DFT results

As4Se8Si in F-43m, No. 216, electron carriers | r2SCAN + SOC (remark: The undoped crystal's own electrons and holes change the coefficient by 10 μV/K or more up to 10¹⁹ per cm³ at 900 K, and the second set's often at heavier doping and lower temperature too. Those values hang on the gap, and on giving electrons and holes the same relaxation time. r2SCAN usually makes a gap too narrow. HSE06 gives these bands a gap of 0.98 eV) | maximum S²σ/τ at room temperature: 7.8 ×10¹⁰ W/(m K² s) | maximum S²σ/τ at 600 K: 21 ×10¹⁰ W/(m K² s) | maximum S²σ/τ at 900 K: 35 ×10¹⁰ W/(m K² s)
HfIn3N4 in Pm-3m, -0.8% biaxial strain in the (110) plane | PBEsol | lowest optical-branch frequency at the BZ center (negative for an imaginary mode): 104.5 cm-1
NaO8Tc2Tl3 in C2/m, No. 12 | r²SCAN | d_NN(Tc–O): 1.76 angstrom | d_NN(Na–O): 2.42 angstrom | d_NN(Tl–O): 2.51 angstrom
NaO2Sc in I41/amd, No. 141 | LDA | cell volume per atom: 10.8 Å^3/atom; vs measured: NaO2Sc (R-3m): volume 11.77 Å³/atom (diffraction)
YSc2Ga2N5 in R-3m | r²SCAN | lowest optical-branch frequency at the BZ center (negative for an imaginary mode): 80.55 cm-1 | lattice thermal conductivity perpendicular to the c axis at room temperature: 5.819 W/m-K
As2Au2BaCa in P-3m1, No. 164 | r²SCAN (remark: metallic, and in good metals electrons carry most of the heat) | ratio of bulk to shear moduli (K/G): 1.83 | longitudinal speed of sound: 3.69 km s⁻¹ | speed of sound (transverse waves): 2.07 km s⁻¹ | Debye sound velocity v_D: 2.31 km s⁻¹ | T_D: 236 K | κ_min: 0.51 W/m-K
Na2PaS6U2 in C2/m, No. 12 | r2SCAN+rVV10 | net spin moment: 0.64 μB/atom
CeGeNa2Te4 in P2/m, No. 10 | r2SCAN+rVV10 | E_above_hull: 83 meV/atom | cohesive energy per atom: 3.54 eV per atom | density: 5.19 g/cm³ | formation energy with SOC: -0.958 eV per atom
FeSn2 in Fmmm, As substituting for Fe, 1 in 12 | r²SCAN | substitution energy E_sub: 1.73 eV
TiAuZn2 in F-43m | PBEsol | cell volume per atom: 15.1 Å^3/atom
Ba3Fe2O9Ti in P63mc, No. 186 | r2SCAN+U | heat of formation: -2.60 eV per atom
CsSbS6 in P21/c, 121Sb Mössbauer spectrum | r2SCAN+rVV10 | Sb IS vs. InSb: -4.21 mm/s | Sb Mössbauer quadrupole coupling constant e²qQ: 11.92 mm/s | main component V_zz of the EFG tensor at Sb: -27.2 ×10²¹ V/m² | electric field gradient asymmetry η at the antimony nucleus: 0.09
VPtSi in P63/mmc | r²SCAN | density of states at the Fermi level with spin-orbit coupling: 0.50 per eV per atom | E_coh with spin-orbit coupling: 5.50 eV per atom
NbSe5V in P21/m, No. 11 | HSE06 | calculated energy gap: 0.00 eV
AgF5Sn in C2/c, No. 15 | r2SCAN shifted to the HSE06 gap | direct-transition absorption onset at α = 1 × 10⁴ cm⁻¹: 3.74 eV | calculated optical absorption onset relative to E_g: 0.47 eV | direct-transition absorption onset at α = 10 × 10⁴ cm⁻¹: 6.91 eV | 589 nm absorption coefficient due to k-conserving transitions: 0.00 per μm | ideal solar conversion efficiency of a 0.5 micron thick PV cell without phonon-assisted absorption: 0.8 %
Ir2ScSn2 in Pmmn, No. 59 | r²SCAN | plasma frequency ω_p: 3.83 eV | root-mean-square Fermi velocity: 6.41 ×10⁵ m/s | ρ_0 × λ: 23.1 ×10⁻¹⁶ Ω m² | ω_p,min: 2.78 eV | ω_p,max: 4.46 eV | resistivity–mean free path product along the best axis: 17.2 ×10⁻¹⁶ Ω m²